Simulation summary

r²SCAN+rVV10 gives C10H8CaO11Zn (P2/c, monoclinic) an effective mass of holes in a direction inclined at 20° to [101] of 3.7 m_e, a hole effective mass along [010] of 18 m_e and an effective mass of holes in a direction inclined at 17° to [10−1] of 19 m_e.

DFT (r2SCAN) predicts that AlCuSr (P4/nmm, tetragonal) has a magnitude of e²qQ/h at the Cu site of 5.27 MHz, a highest zero-field quadrupole resonance frequency of the Cu nuclei of 2.63 MHz, an aluminum electric field gradient (V_zz) of -0.57 ×10²¹ V/m², an EFG asymmetry parameter η at the Al site of 0.00, a magnitude of e²qQ/h at the Al site of 2.03 MHz and a highest zero-field quadrupole resonance frequency of the Al nuclei of 0.608 MHz.

r²SCAN+rVV10 gives SrS2H2 (P-3m1, trigonal) an exfoliation energy of 14.3 meV Å⁻², an E_exf of 53 meV/atom, an ionization potential of the 2D sheet of 5.51 eV and a depth of the monolayer conduction band minimum below the vacuum level of 0.98 eV.

r²SCAN's bands fitted to HSE06's (with spin-orbit coupling) predicts that AuCuAs2Te2 (P21/c, monoclinic) has a HSE06 band gap of the underlying bands, including spin–orbit coupling of 0.61 eV.

r²SCAN + spin-orbit coupling gives mobile holes (h⁺) in C4H14CaN2O7 (P-1, triclinic) a S at carrier concentration 1e+18 cm⁻³ and T = 600 K of 743 uV/K, a S at carrier concentration 1e+19 cm⁻³ and T = 600 K of 545 uV/K, a S at carrier concentration 1e+20 cm⁻³ and T = 600 K of 346 uV/K and a S at carrier concentration 1e+21 cm⁻³ and T = 600 K of 143 uV/K.

DFT (r2SCAN) predicts that Sc6BiP2S3 (C2/m) has a ρ × λ (worst axis) of 40.0 ×10⁻¹⁶ Ω m².

r²SCAN+U gives SrFe3P3O12 (Imma, orthorhombic) a volume of 12 Å3/atom. In the lab, it shows a volume of 12.06 Å³/atom (diffraction).

DFT (r2SCAN) predicts that RbBeMnS3 (Cmcm) has a separation of the two highest valence bands in the VBM spin channel of 0.00 eV.

r²SCAN+rVV10 gives tetragonal magnesium fluoride (110)/layered lithium niobite (0001), coincidence cell 2 an interfacial work of separation of 0.496 J/m², a minimum interfacial distance of 1.84 Å and a dipole-induced potential shift at the interface of 1.35 eV.

hybrid DFT (HSE06) predicts that thio-LISICON Li4GeS4 has a theoretical energy gap of 3.6 eV. Experiment gives Li4GeS4 (Pnma) a band gap of 4.13 eV (orthorhombic).

DFT (r2SCAN) gives Al2Pd2Ca (I4/mmm, tetragonal) a ρ × λ (worst axis) of 27.8 ×10⁻¹⁶ Ω m².

r²SCAN+rVV10 predicts that In2La2BaSe7 (Pbam, orthorhombic) has a distance to the convex hull of 0.0 meV/atom, an atomisation energy per atom of 4.63 eV per atom and a theoretical density of 6.01 g/cm^3.